Calculated properties

r²SCAN+SOC run on Ga7PBi6 (I-4m2) finished: atomic volume = 30.4 Å3/atom
PBEsol run on Na2SeO4 (Cmcm), uniaxial strain ∥ [010]: +0.75% finished: atomic volume = 14.0 Å3/atom; vs experiment: unstrained Na2SeO4 (Fddd): volume 13.94 Å³/atom (diffraction)
r²SCAN+rVV10 run on Ga3AsSe3 (Cm) finished: atomic volume = 24.1 Å3/atom
PET-OMat-S (machine-learned potential) run on SnPbGe2Si8 (P1), ε_biax = +2.4% in the (010) plane finished: atomic volume = 24.2 Å3/atom
MACE-MPA-0 (machine-learned potential) run on intermetallic Ta6AlSn (Pm-3) finished: atomic volume = 18.0 Å3/atom
r²SCAN+rVV10 run on barium selenide (Ba2Se3) (C2/m) finished: atomic volume = 33.6 Å3/atom
r²SCAN+U+rVV10 run on rubidium manganese plutonium bromide (RbMnPuBr6) (P-31c) finished: atomic volume = 36.3 Å3/atom
r2SCAN run on intermetallic Fe2CoAl4 (I4/mmm) finished: atomic volume = 13.5 Å3/atom
HSE06 run on lanthanum yttrium germanide (La2YGe) (P4/mmm) finished: atomic volume = 28.2 Å3/atom
r2SCAN run on intermetallic ZrTiCu2 (P4/mmm) finished: atomic volume = 15.8 Å3/atom
B3LYP run on Mg6Si2NF (Fm-3m), ε_biax = -0.8% in the (111) plane finished: atomic volume = 15.5 Å3/atom
MS2 run on FrCrS2 (R-3m) finished: atomic volume = 23.4 Å3/atom
LDA run on intermetallic NiAgIn4 (P4/mmm) finished: atomic volume = 20.4 Å3/atom
r2SCAN run on sodium lead sulfide (Na4PbS4) (P-421c) finished: atomic volume = 24.2 Å3/atom
PBEsol run on intermetallic MnNi5Ga6 (Immm), ε_biax = -1% in the (001) plane (remark: not the ground state) finished: atomic volume = 11.8 Å3/atom
r²SCAN+U run on beryllium manganese fluoride (Be2MnF6) (C2/c) finished: atomic volume = 11.9 Å3/atom
r²SCAN+U+rVV10 run on V2IBr3 (C2/m) finished: atomic volume = 27.9 Å3/atom
r2SCAN run on intermetallic Y2AgCd (P4/mmm), ε_biax = +2.4% in the (001) plane finished: atomic volume = 25.6 Å3/atom
r2SCAN run on SrCuGaN (P4/nmm) finished: atomic volume = 17.2 Å3/atom
HSE06 run on MnMoBO4 (P21) finished: atomic volume = 10.2 Å3/atom
PBEsol run on palladium silicide (Pd5Si2) (C2/c) finished: atomic volume = 14.4 Å3/atom
PBEsol run on La4SbS7 (P-4m2) finished: atomic volume = 22.7 Å3/atom
r²SCAN+D3(BJ) run on La4TeSe3S2 (Pm) finished: atomic volume = 32.9 Å3/atom
r²SCAN+rVV10 run on intermetallic CoSn8 (P-62m) finished: atomic volume = 24.7 Å3/atom